Calculated properties

At the r2SCAN+rVV10 level, K3Ag2SnCl9 in P-3m1 shows an ε2 at 3 eV excluding the intraband (Drude) term of 1.8 and an ε2 at 5 eV excluding the intraband (Drude) term of 1.7. At the r²SCAN level, WCoP2 in P6_3/mmc shows an ε2 at 0.5 eV excluding the intraband (Drude) term of 2.7, an ε2 at 0.75 eV excluding the intraband (Drude) term of 8.4, an ε2 at 1 eV excluding the intraband (Drude) term of 21, an ε2 at 1.25 eV excluding the intraband (Drude) term of 21, an ε2 at 1.5 eV excluding the intraband (Drude) term of 21 and an ε2 at 2 eV excluding the intraband (Drude) term of 20. At the r²SCAN level, RhSn2 in Cmce (-1% biaxial strain in the (010) plane) shows an atomic volume of 20.3 A^3/atom. In the lab, unstrained RhSn2 (I4/mcm) shows a volume of 19.37 Å³/atom (diffraction). According to GGA-PBEsol, MgRh5 in R32 (+2.4% biaxial strain in the (0001) plane, other dimensions held) has an average DOS within approximately ±0.2 eV of the Fermi level of 1.513 states/eV per atom, a strain energy of 24.36 meV/atom and a mean in-plane stress (negative in compression) of 10.83 GPa. According to HSE, Cs2RbTaTe4 in I-42m has a calculated direct gap Eg^dir of 2.11 eV, a calculated band gap with SOC of 1.95 eV and a calculated Eg^dir (with SOC) of 1.95 eV. According to r2SCAN+rVV10, Ge2SeI2 in R-3m has a calculated Eg^dir (with SOC) of 1.06 eV. At the r2SCAN+U level, double perovskite Ca2FeSbO6 (10-1) (2 O termination above O, from the bulk band edges) shows a VBM depth below vacuum of 6.27 eV. At the HSE level, a calcium divacancy in calcium fluoride in Fm-3m (remark: the host may rearrange around v_Ca–v_Ca(0); another spin is within 0.1 eV) shows a total magnetization for charge state q = 0 of 0 μB. At the r²SCAN level, Mg3Ru2ZnSn3 in P-62m shows a magnitude of CQ(Ru) of 82.2 MHz, a Ru NQR frequency ν_NQR (highest line) of 24.7 MHz, an electric field gradient (EFG) Vzz at zinc nuclei of 1.98 ×10²¹ V/m², a Zn quadrupolar asymmetry parameter ηQ of 0.00, a magnitude of CQ(Zn) of 5.85 MHz and a Zn NQR frequency ν_NQR (highest line) of 1.76 MHz. At the r2SCAN+rVV10 level, In0.85Si0.08Mg0.07O1.5 glass (remark: a learned potential made the glass) shows a mass density (ρ) of 6.30 g cm⁻³. According to PBEsol with spin–orbit coupling, A15 Nb3Pt has a SC gap of 2.7 meV, a relative spread of the superconducting gap of 25 %, a London length λL of 130 nm, a coherence length of 5.5 nm, a phonon-enhanced Sommerfeld coefficient of 28 mJ/(K² mol of formula units) and a DOS at EF summed over both spin channels of 1.25 per eV per atom. At the r²SCAN level, Cu2MnGaS4 in I-42m shows a Cu 3d partial density of states at the Fermi level per eV per Cu atom of 0.60, a Mn 3d partial density of states at the Fermi level per eV per Mn atom of 0.29, a Ga 4s partial density of states at the Fermi level per eV per Ga atom of 0.006, a Ga 4p partial density of states at the Fermi level per eV per Ga atom of 0.029 and a S 3p partial density of states at the Fermi level per eV per S atom of 0.41. At the PET-OMat-S (machine-learned potential) level, LaNiRhSn2 in P4/nmm (-4.5% biaxial strain in the (001) plane) shows an atomic volume of 20.5 A^3/atom. According to r2SCAN shifted to the HSE06 gap, Na5PS4F2 in Amm2 has a static refractive index n(0) of 1.82, an ion-clamped dielectric constant of 3.30, an index of refraction at 589 nm of 1.87, a static electronic birefringence of 0.011, a birefringence (λ = 589 nm) of 0.014 and a constringence of 24. According to r²SCAN, LaIr2 on Ge(110) has an interface energy E_int of 0.02 J m⁻². At the r²SCAN level, Ra2LuReO6 in Fm-3m shows an atomic volume of 14.8 A^3/atom.